Computed values

r²SCAN predicts that NaCeVO5 [C2/c] has an E_above_hull of 66 meV atom⁻¹, an atomisation energy per atom of 5.88 eV/atom and a D_calc of 3.96 g/cc.

r²SCAN predicts that AcTh2GeN5 [I4/mcm] has an electron density-of-states effective mass of 1.8 m₀, an effective density of states at the conduction band edge at 300 K of 5.9e+19 cm⁻³, an energy separation to the next conduction band of 0.45 eV, an effective mass of a hole (m*h) of 0.77 m₀, a m*_DOS,h of 2.4 m₀ and an effective density of states for holes at T = 300 K of 9.1e+19 cm⁻³.

r²SCAN predicts that monoclinic MgRuGa₂ [P2₁/c, No. 14] has a bare conduction-electron plasma energy Ep of 2.00 eV, a minimum Drude plasma frequency over polarization directions of 1.50 eV, a first (lowest) plasmon energy of 16.22 eV, a solar absorptance of an opaque sample of 51 %, a visible light transmission (VLT) through a 10 nm film of 29 % and a width of the hyperbolic region of 0.00 eV.

PBEsol gives monoclinic Sr₂Hg₂InGa₅ [C2, No. 5] an incompressibility of 51 GPa.

r²SCAN gives monoclinic Cu₂Ag₃Au₈ [P2/m, No. 10] a Drude plasma frequency of 6.55 eV, an rms Fermi velocity ⟨v_F²⟩^(1/2) of 10.5 ×10⁵ m/s, a resistivity–mean free path product (ρλ) of 12.7 ×10⁻¹⁶ Ω m², a minimum plasma frequency of 5.94 eV, a highest plasma frequency ωp in any direction of 7.09 eV and a ρλ product along the best axis of 11.3 ×10⁻¹⁶ Ω m².

r²SCAN+SOC gives tetragonal La₄Pd₂Zn₂BC [I4/mmm, No. 139] (+1.2% uniaxial strain along [100]) a D(E) averaged from about 0.2 eV below to about 0.2 eV above EF of 0.583 states/eV per atom, a strain energy of 0.562 meV atom⁻¹ and a uniaxial stress σ (positive in tension) of 0.639 GPa.

r²SCAN+rVV10 gives CdSe(110) (F-43m) with a ZrO₂(110) (Fm-3m) overlayer a work of separation W_sep of 0.72 J/m², a d_min (film–substrate) of 2.23 Å and a dipole-induced potential shift at the interface of -1.80 eV.

PBE0 predicts that an interstitial H atom neighboring Cu substituting for Zn in B4 ZnO has a transition level ε(+/0) measured from the VBM of 2.07 eV.

r²SCAN predicts that orthorhombic ZrCu₆Zn₆ [Immm, No. 71] has a 4d orbital population per Zr atom (occupied states) of 3.6, an occupied Zr 4d band center relative to the Fermi level of -1.94 eV, a 3d orbital population per Cu atom (occupied states) of 9.8, an occupied Cu 3d band center relative to the Fermi level of -3.28 eV, a 3d orbital population per Zn atom (occupied states) of 10 and an occupied Zn 3d band center relative to the Fermi level of -7.51 eV.

r²SCAN gives orthorhombic Sr₂YMnS₅ [Cmc2₁, No. 36] a first moment of the normalized phonon density of states of 175 cm^-1, a Debye temperature from the first moment of the phonon density of states of 337 K, a largest phonon DOS gap of 28 cm^-1, a zero-point energy of 32.6 meV atom⁻¹ and a specific heat at constant volume at 298 K of 0.436 J/(g K).

r²SCAN+rVV10 gives GaS on GeH an adhesion energy of 8.31 meV/Å^2, a vertical distance between the layers of 2.75 Å and an interface dipole (ID) of -0.0271 eV.

HSE06 + spin-orbit coupling gives rhombohedral SnSe₂ [R-3m, No. 166] an intrinsic a-axis thermopower at 600 K of -381 μV/K, an intrinsic a-axis thermopower at 900 K of -282 μV/K, an intrinsic c-axis thermopower at 600 K of -211 μV/K and an intrinsic c-axis thermopower at 900 K of -140 μV/K.

r²SCAN shifted to the HSE06 gap predicts that AgUVO6 [P21/c] has a direct-transition absorption onset at α = 1 × 10⁴ cm⁻¹ of 3.41 eV, a calculated excess of the optical onset over the energy gap of 0.04 eV, a direct-transition absorption onset at α = 10 × 10⁴ cm⁻¹ of 3.68 eV, a direct-transition absorption coefficient α(589 nm) of 0.00 per μm and a photovoltaic efficiency limit of a 0.5 μm film from direct optical transitions of 1.6 %.

HSE06 + spin-orbit coupling predicts that n-type carriers in cubic Bi₂Pt₂O₇ [Fd-3m, No. 227] has a Seebeck coefficient (1e+18 cm⁻³ doping, 600 K) of -814 μV/K, a Seebeck coefficient (1e+19 cm⁻³ doping, 600 K) of -616 μV/K, a Seebeck coefficient (1e+20 cm⁻³ doping, 600 K) of -418 μV/K and a Seebeck coefficient (1e+21 cm⁻³ doping, 600 K) of -221 μV/K.

r²SCAN+U+rVV10 gives rhombohedral Pb₂VBr₆ [R-3, No. 148] an E_above_hull of 47 meV atom⁻¹, a D_calc of 5.58 g/cc and a formation energy per atom including spin-orbit coupling of -0.996 eV/atom.

PBEsol predicts that orthorhombic NbNiGe [Pnma, No. 62] has a calculated band-gap energy of 0.0 eV.

HSE06 gives rhombohedral FeBr₃ [R-3, No. 148] (at 2 GPa) a net spin moment of 0.0 Bohr magnetons per atom.

HSE06 + spin-orbit coupling gives holes in Ta3AlC2 [P63/mmc] a Seebeck coefficient (1e+18 cm⁻³ doping, 900 K) of -16 μV/K, a Seebeck coefficient (1e+19 cm⁻³ doping, 900 K) of -15 μV/K, a Seebeck coefficient (1e+20 cm⁻³ doping, 900 K) of 4 μV/K and a Seebeck coefficient (1e+21 cm⁻³ doping, 900 K) of 77 μV/K.

HSE06 gives Bi substituting for Mo (11-fold site) in monoclinic MoAl₄ [Cm, No. 8] (1 in 6) a D(E) averaged from about 0.4 eV below to about 0.4 eV above EF of 0.216 states/eV per atom.

r²SCAN predicts that rhombohedral RbAsF₆ [R-3m, No. 166] has an E_above_hull of 14 meV atom⁻¹, an atomisation energy per atom of 3.75 eV/atom and a D_calc of 3.60 g/cc.

r²SCAN predicts that triclinic K₂AsPH₂ [P1, No. 1] has a calculated band-gap energy of 1.9 eV.

r²SCAN predicts that a tetragonal Ti₂MoFe(110) slab [P4/mmm, No. 123] (6.4 Å film) (remark: doubtful) has a net spin moment of 0.3 Bohr magnetons per atom.

r²SCAN predicts that orthorhombic Y₇Au₂Te₂ [Imm2, No. 44] has an elastic shear modulus of 31.5 GPa, a Young's modulus of elasticity of 81.2 GPa, a Poisson's ratio of 0.29, a D_calc of 6.80 g/cc, a bulk modulus of 63.9 GPa and an A^U of 0.32.

r²SCAN gives RuRh2Ga3 [P4/mmm] a superconducting Tc (mu* = 0.10) of 0.00 K and a superconducting Tc (mu* = 0.16) of 0.00 K.

PET-OMat-S (machine-learned potential) predicts that BSiPN4 [R3] has a minimum optical phonon frequency ω_min at the Γ point (imaginary modes negative) of 213.8 cm^-1.

r²SCAN+rVV10 gives monoclinic HgGe₂Br₄ [Cm, No. 8] an E_above_hull of 107 meV atom⁻¹, an atomisation energy per atom of 2.51 eV/atom, a D_calc of 4.96 g/cc and a formation energy per atom including spin-orbit coupling of -0.388 eV/atom.

r²SCAN+rVV10 gives CuAlO₂(11-20) (R-3m) with a NbPd₃(112) (I4/mmm) overlayer (remark: this method failed a lab check: work of separation) a work of separation W_sep of 1.80 J/m².

In the lab, NiGe (Pnma) shows a volume of 13.40 Å³/atom (diffraction). HSE12s gives cubic NiGe [P2₁3, No. 198] an atomic volume of 13 Å³/atom.

r²SCAN+rVV10 with HSE06 band edges predicts that TiO₂(100) (P4₂/mnm)/BaSnO₃(100) (Pm-3m) has a valence-band offset (TiO₂ minus BaSnO₃) of 0.204 eV and a conduction-band offset (TiO₂ minus BaSnO₃) of 0.994 eV.

HSE06 gives monoclinic CsKCdSiTe₄ [C2/c, No. 15] a net spin moment of 0.0 Bohr magnetons per atom.

r²SCAN predicts that hexagonal BaGaAl [P-6m2, No. 187] has a relative change in magnetic moment per unit volumetric strain, (dM/M)/(dV/V) of -2.07 and a bulk modulus of 39.0 GPa.

r²SCAN predicts that tetragonal WNi₄Pt₄ [I4/mmm, No. 139] has a mean net atomic charge of W from Bader analysis of 1.33 e, a mean net atomic charge of Ni from Bader analysis of 0.20 e and a mean net atomic charge of Pt from Bader analysis of -0.53 e.